Simulation summary

r²SCAN run on BaAs2O6 [P6_3/mcm, hexagonal] finished: C_v(50 K) = 25.2 J/(mol K), C_v(100 K) = 59.4 J/(mol K), C_v(200 K) = 119.7 J/(mol K), C_v(298 K) = 158.4 J/(mol K), C_v(600 K) = 203.4 J/(mol K), C_v(1000 K) = 216.0 J/(mol K)
PBEsol+DMFT run on Co2Pt2Ni3 intermetallic [R-3m, rhombohedral], -3.6% uniaxial strain along [1-100] finished: linear specific heat coefficient γ = 132.44 mJ/(mol K²)
PBEsol+DMFT run on ZrNbNiP (zirconium niobium nickel phosphide) [P2_1/m, monoclinic], (010) facet, 3.6 Å film finished: linear specific heat coefficient γ = 8.412 mJ/(mol K²)
r²SCAN run on YRh3Sn2 [P6/mmm] finished: energy above the hull (EAH) = 89 meV atom⁻¹, atomization energy per atom = 5.13 eV atom⁻¹, density of states at the Fermi level = 0.38 per eV per atom, band value of the electronic specific heat coefficient = 5.34 mJ/(mol K²), calculated density = 9.09 g/cc, formation energy with SOC = -0.631 eV atom⁻¹
r2SCAN+rVV10 run on amorphous As26Se41Te33 (remark: a learned potential made the glass) finished: vibrational entropy at 300 K = 5.50 k_B per atom, zero-point vibrational energy (ZPVE) = 22.3 meV atom⁻¹
r²SCAN run on Mg16GaAl12 intermetallic [Cm, monoclinic] finished: energy above the hull (EAH) = 13 meV atom⁻¹, atomization energy per atom = 2.55 eV atom⁻¹, density of states at the Fermi level = 0.35 per eV per atom, band value of the electronic specific heat coefficient = 23.5 mJ/(mol K²), calculated density = 2.29 g/cc
r2SCAN+U run on Mg6ZnCrO8 [P4/mmm] finished: energy above the hull (EAH) = 111 meV atom⁻¹, density of states at the Fermi level = 0.06 per eV per atom, band value of the electronic specific heat coefficient = 2.2 mJ/(mol K²), calculated density = 4.26 g/cc
r²SCAN run on Ba3ZnGa4 intermetallic [Pmmn, orthorhombic] finished: energy above the hull (EAH) = 36 meV atom⁻¹, atomization energy per atom = 2.83 eV atom⁻¹, density of states at the Fermi level = 0.37 per eV per atom, band value of the electronic specific heat coefficient = 6.96 mJ/(mol K²), calculated density = 5.24 g/cc
r²SCAN run on Ca6CuZn2 intermetallic [Immm, orthorhombic] finished: energy above the hull (EAH) = 74 meV atom⁻¹, atomization energy per atom = 2.22 eV atom⁻¹, density of states at the Fermi level = 0.76 per eV per atom, band value of the electronic specific heat coefficient = 16.11 mJ/(mol K²), calculated density = 2.63 g/cc
r²SCAN run on Ca3Rh2Ge3O12 [Ia-3d] finished: C_v(50 K) = 38 J/(mol K), C_v(100 K) = 136 J/(mol K), C_v(200 K) = 286 J/(mol K), C_v(298 K) = 370 J/(mol K), C_v(600 K) = 458 J/(mol K), C_v(1000 K) = 484 J/(mol K)
r2SCAN+U run on Na2CoH2P2O6 [P2_12_12_1, orthorhombic] finished: vib. entropy (50 K) = 17 J/(mol K), vib. entropy (100 K) = 65 J/(mol K), vib. entropy (200 K) = 160 J/(mol K), vib. entropy (298 K) = 235 J/(mol K), vib. entropy (600 K) = 402 J/(mol K), vib. entropy (1000 K) = 546 J/(mol K)
r²SCAN run on YPd2Cu3 intermetallic [P6/mmm, hexagonal] finished: energy above the hull (EAH) = 18 meV atom⁻¹, atomization energy per atom = 4.46 eV atom⁻¹, density of states at the Fermi level = 0.31 per eV per atom, band value of the electronic specific heat coefficient = 4.32 mJ/(mol K²), calculated density = 8.65 g/cc
r²SCAN run on chalcopyrite copper indium selenide (CuInSe2) finished: volume V at T = 300 K = 24.79 Å³ per atom, density at 300 K = 5.63 g/cc, static bulk modulus = 61 GPa, bulk modulus at 0 K = 60 GPa, bulk modulus at 300 K = 59 GPa, Cp at 300 K = 96.4 J/(mol K) [measured: volume 24.30 Å³/atom (293 K, diffraction), density 5.77 g/cm³ (chalcopyrite), bulk modulus 75 GPa]
PBEsol+DMFT run on CaRu2P2 (calcium ruthenium phosphide) [Fmmm, orthorhombic] finished: linear specific heat coefficient γ = 3.355 mJ/(mol K²)
r²SCAN run on BaNiRuP2 (barium nickel ruthenium phosphide) [I-4m2, tetragonal] finished: energy above the hull (EAH) = 37 meV atom⁻¹, atomization energy per atom = 4.90 eV atom⁻¹, density of states at the Fermi level = 0.62 per eV per atom, band value of the electronic specific heat coefficient = 7.35 mJ/(mol K²), calculated density = 6.26 g/cc
r²SCAN run on Sr3In8Ga3 intermetallic [Immm, orthorhombic] finished: energy above the hull (EAH) = 67 meV atom⁻¹, atomization energy per atom = 2.75 eV atom⁻¹, density of states at the Fermi level = 0.38 per eV per atom, band value of the electronic specific heat coefficient = 12.6 mJ/(mol K²), calculated density = 6.20 g/cc
PBEsol+DMFT run on Sr4Hf2Ti2O11 [Pm] finished: linear specific heat coefficient γ = 7.71 mJ/(mol K²)
r²SCAN run on TiNi4Pt intermetallic [P6/mmm, hexagonal] finished: energy above the hull (EAH) = 100 meV atom⁻¹, atomization energy per atom = 5.17 eV atom⁻¹, density of states at the Fermi level = 0.60 per eV per atom, band value of the electronic specific heat coefficient = 8.52 mJ/(mol K²), calculated density = 10.95 g/cc, formation energy with SOC = -0.343 eV atom⁻¹
r²SCAN run on Ti6NbZn intermetallic [P4/mmm, tetragonal] finished: energy above the hull (EAH) = 49 meV atom⁻¹, atomization energy per atom = 4.52 eV atom⁻¹, density of states at the Fermi level = 1.10 per eV per atom, band value of the electronic specific heat coefficient = 20.80 mJ/(mol K²), calculated density = 5.45 g/cc
r²SCAN run on Pd6Au2Zn intermetallic [C2/m, monoclinic] finished: energy above the hull (EAH) = 5 meV atom⁻¹, atomization energy per atom = 3.86 eV atom⁻¹, density of states at the Fermi level = 0.76 per eV per atom, band value of the electronic specific heat coefficient = 16.02 mJ/(mol K²), calculated density = 13.23 g/cc, formation energy with SOC = -0.210 eV atom⁻¹
PBEsol+DMFT run on cobalt sesquioxide (Co2O3) [Ia-3, cubic] finished: linear specific heat coefficient γ = 29.945 mJ/(mol K²)
r²SCAN run on Nd2Cu2O5 (neodymium copper oxide) [Pbam, orthorhombic] finished: vib. entropy (50 K) = 15.3 J/(mol K), vib. entropy (100 K) = 56.7 J/(mol K), vib. entropy (200 K) = 143.1 J/(mol K), vib. entropy (298 K) = 211.5 J/(mol K), vib. entropy (600 K) = 352.8 J/(mol K), vib. entropy (1000 K) = 464.4 J/(mol K)
r²SCAN run on V4CrAl [P2/m] finished: energy above the hull (EAH) = 125 meV atom⁻¹, atomization energy per atom = 4.35 eV atom⁻¹, density of states at the Fermi level = 0.79 per eV per atom, band value of the electronic specific heat coefficient = 11.10 mJ/(mol K²), calculated density = 5.81 g/cc
r²SCAN run on HfPt7 intermetallic [I4/mmm, tetragonal] finished: energy above the hull (EAH) = 27 meV atom⁻¹, atomization energy per atom = 6.36 eV atom⁻¹, density of states at the Fermi level = 0.91 per eV per atom, band value of the electronic specific heat coefficient = 17.12 mJ/(mol K²), calculated density = 20.37 g/cc, formation energy with SOC = -0.573 eV atom⁻¹